crystal & space group & system & theory & remark & result & lab value \\
\hline
monoclinic AgBiS$_{2}$ & C2/c & - & r²SCAN shifted to the HSE06 gap + spin-orbit coupling & - & calculated blueshift of the absorption onset from the bandgap 0.15 eV; threshold energy for direct absorption of 10 per micrometer 1.97 eV; direct absorption coefficient at 589 nm 19 per μm; ideal solar cell efficiency η (thickness L = 0.5 μm, direct absorption) 26.9 % & - \\
film of hexagonal NbN (10-12) on cubic ZnAl$_{2}$O$_{4}$ (100), lattice match 3 & - & - & r²SCAN+rVV10 with HSE06 band edges & this method failed a lab check: a barrier's change between two metals on one substrate & n-type barrier height 3.38 eV; p-type barrier height 2.66 eV & - \\
orthorhombic Y$_{2}$BiTeO$_{8}$ & Cmmm & - & r²SCAN & - & 4d-projected local density of states at the Fermi level per eV per yttrium atom 0.042; 6s-projected local density of states at the Fermi level per eV per bismuth atom 0.39; 6p-projected local density of states at the Fermi level per eV per bismuth atom 0.010; 5s-projected local density of states at the Fermi level per eV per tellurium atom 0.009; 5p-projected local density of states at the Fermi level per eV per tellurium atom 0.002; 2p-projected local density of states at the Fermi level per eV per oxygen atom 0.13 & - \\
Nb2MnFe3 & P63/mmc & - & r²SCAN & - & imaginary part of the interband dielectric function at 3 eV 18; imaginary part of the interband dielectric function at 5 eV 11 & - \\
I41/a BaWO4(001) on Pm-3m LaAlO3(110) & - & - & r²SCAN+rVV10 with HSE06 band edges & - & valence-band edge of BaWO$_{4}$ above that of LaAlO$_{3}$ -1.92 eV; conduction-band edge of BaWO$_{4}$ above that of LaAlO$_{3}$ -0.58 eV & - \\
johachidolite CaAlB$_{3}$O$_{7}$ & - & neutral Vac$_\text{Ca}$ defect, supercell of 48 atoms & r²SCAN & - & net spin magnetisation per cell 2 μ_B; largest on-site spin moment 0.188 μ_B & - \\
Cu2ZnSiTeS3 & Cm & - & r²SCAN & - & ΔE$_{hull}$ 50 meV per atom; E$_{coh}$ 3.65 eV per atom; mass density 4.65 g/cm³; SOC-corrected formation energy -0.518 eV per atom & - \\
trigonal TlGaZrCl$_{6}$ & P-31c & - & HSE06 & - & calculated direct band gap 3.44 eV; calculated band gap with SOC 3.32 eV; calculated min. direct gap (incl. SOC) 3.38 eV & - \\
tetragonal LaScPt & P4/nmm & - & r²SCAN & - & total magnetic moment per atom 0.00 μB per atom & - \\
a-HfO$_{2}$ with a crystalline ScTiN$_{2}$ metal gate, with 2 O/nm² at the interface & - & - & r²SCAN & a learned potential made the glass & vacuum work function of the separated metal slab 4.378 eV; work of separation W$_{sep}$ without relaxation 3.679 J m-2 & - \\
monoclinic Rb$_{3}$NpPu$_{2}$S$_{6}$ & C2/m & - & r²SCAN+rVV10 & - & electron occupation of the 5f subshell per plutonium atom 5.3; normalized first moment of the occupied Pu 5f projected density of states about the VBM -0.82 eV; electron occupation of the 3p subshell per sulfur atom 4.7; normalized first moment of the occupied S 3p projected density of states about the VBM -3.00 eV & - \\
tetragonal Cu$_{6}$TaNbS$_{8}$ & P-4m2 & - & r²SCAN & signs depend on the cell's orientation & electronic EO coefficient r$_{51}$^el 0.80 pm/V; electronic EO coefficient r$_{13}$^el 0.80 pm/V & - \\
orthorhombic Ag$_{2}$HgGeSe$_{2}$Te$_{2}$ & Fmm2 & at the lattice parameters of Ag$_{2}$HgSnSe$_{2}$Te$_{2}$ & HSE06 & - & calculated energy band gap 0.21 eV & - \\
BaZn(CO3)F2 & P63/m & - & r²SCAN & - & ΔE$_{hull}$ 0.0 meV per atom; E$_{coh}$ 5.25 eV per atom; mass density 4.99 g/cm³ & - \\
FeBr3 & R-3 & - & r²SCAN+U+rVV10 shifted to the HSE06 gap & - & calculated blueshift of the absorption onset from the bandgap 0.09 eV; threshold energy for direct absorption of 10 per micrometer 2.48 eV; direct absorption coefficient at 589 nm 0.00 per μm; ideal solar cell efficiency η (thickness L = 0.5 μm, direct absorption) 14.4 % & - \\
rhombohedral Ba$_{3}$SrY$_{2}$Sb$_{2}$O$_{12}$ & R3 & electrons in the conduction band & r²SCAN + spin-orbit coupling & - & peak thermoelectric power factor per relaxation time at 300 K 9.2 ×10¹⁰ W/(m K² s); peak thermoelectric power factor per relaxation time at 600 K 27 ×10¹⁰ W/(m K² s); peak thermoelectric power factor per relaxation time at 900 K 41 ×10¹⁰ W/(m K² s) & - \\
monoclinic NbS$_{3}$ & P2$_{1}$/c & F$_\text{S}$ defect, lattice site 4e (0.13, 0.07, 0.92), growth environment where the defect forms most readily & r²SCAN+rVV10 with HSE06 band edges & further charges may be stable & formation energy (charge 0, Fermi level at VBM) 0.99 eV; formation energy (charge -1, Fermi level at VBM) 1.77 eV & - \\
tetragonal Sr$_{2}$MnPd$_{3}$As$_{4}$ & P-4m2 & - & r²SCAN & - & total magnetic moment per atom 0.00 μB per atom & - \\
In$_{0.75}$Al$_{0.25}$P–ZnS$_{0.4375}$Te$_{0.5625}$ heterointerface on a (110) InP substrate & - & - & HSE06 + spin-orbit coupling & - & valence-band edge of In$_{0.75}$Al$_{0.25}$P above that of ZnS$_{0.4375}$Te$_{0.5625}$ -0.121 eV; calculated bandgap of In$_{0.75}$Al$_{0.25}$P 1.668 eV; calculated bandgap of ZnS$_{0.4375}$Te$_{0.5625}$ 1.800 eV & - \\
hexagonal YPt$_{2}$B & P6$_{2}$22 & - & r²SCAN & may be too low, without LO-TO splitting & high-frequency edge of the phonon DOS 698 1/cm & - \\
rhombohedral Rb$_{2}$BaCr$_{2}$O$_{8}$ & R-3m & - & r²SCAN & - & 11 component of the elastic stiffness tensor in Voigt notation 60.3 GPa; 12 component of the elastic stiffness tensor in Voigt notation 33.6 GPa; 13 component of the elastic stiffness tensor in Voigt notation 26.6 GPa; 33 component of the elastic stiffness tensor in Voigt notation 70.1 GPa; 44 component of the elastic stiffness tensor in Voigt notation 21.5 GPa; 14 component of the elastic stiffness tensor in Voigt notation -1.5 GPa & - \\
La3BO3N2 & Pnma & - & r²SCAN & - & frequency of the strongest IR mode 1125 1/cm; intensity of the strongest infrared line 1863 km/mol; total intensity of the IR-active modes 9978 km/mol; largest ω$_{LO}$ among the polar modes 1191 1/cm & - \\
monoclinic HfO$_{2}$ & - & S$_\text{O}$–Zr$_\text{Hf}$ pair & HSE06 & - & metastable (4+/5+) thermodynamic transition level above the valence band edge 0.36 eV; metastable (4+/5+) thermodynamic transition level below the conduction band edge 5.33 eV; metastable (3+/4+) thermodynamic transition level above the valence band edge 1.98 eV; metastable (3+/4+) thermodynamic transition level below the conduction band edge 3.71 eV; metastable (2+/3+) thermodynamic transition level above the valence band edge 0.87 eV; metastable (2+/3+) thermodynamic transition level below the conduction band edge 4.82 eV & - \\
orthorhombic MgAg$_{4}$Zn$_{3}$ & Pmm2 & - & r²SCAN & - & CIE 1976 lightness 85; a* 4; CIE b* 1; metric chroma C*$_{ab}$ 5 & - \\
orthorhombic CaAg$_{3}$Ge$_{2}$ & Immm & - & r²SCAN & - & g(E$_{F}$) 0.38 per eV per atom & - \\
tetragonal Ca$_{2}$MgGe$_{2}$ & P4/mbm & - & r²SCAN & - & imaginary part of the interband dielectric function at 0.5 eV 19; imaginary part of the interband dielectric function at 0.75 eV 16; imaginary part of the interband dielectric function at 1 eV 14; imaginary part of the interband dielectric function at 1.25 eV 18; imaginary part of the interband dielectric function at 1.5 eV 16; imaginary part of the interband dielectric function at 2 eV 8.3 & - \\
K3NaZn2Se4 & Cm & - & PBEsol & - & lowest zone-centre optic mode frequency (negative when imaginary) 62.47 1/cm; mean electronic dielectric constant ε$_{∞}$ 4.604; direction-averaged n(0) 2.146 & - \\
TaVB2 & Pmc21 & - & r²SCAN & - & mass density 10.33 g/cm³; energy above the lowest-energy combination of other phases 35 meV per atom; E$_{coh}$ 7.12 eV per atom; DOS(E$_{F}$) 0.22 per eV per atom & - \\
rhombohedral Mn$_{2}$AlCr$_{3}$Se$_{8}$ & R-3m & T = 600 K & r²SCAN & - & κ$_{lat}$ (a axis) 4.7 W/m·K; κ$_{lat}$ (b axis) 4.7 W/m·K; phonon thermal conductivity parallel to c 4.4 W/m·K & - \\
monoclinic Ta$_{3}$Nb$_{2}$Ru(310) surface & C2/m & - & r²SCAN & - & work function 4.57 eV & - \\
B20-type MnGe & - & - & LDA & - & near-Fermi-level density of states (DOS, window half-width ≈ 0.2 eV) 0.864 states/eV per atom; degree of spin polarisation around E$_{F}$ 8.44 %; largest on-site spin moment 1.743 μ_B & ordered moment = 1.83 μB (B20 cubic, for Mn, 10 K, neutron powder diffraction) \\
LuCoO3 perovskite & Pnma & - & r²SCAN+U & - & calculated direct band gap 1.98 eV & - \\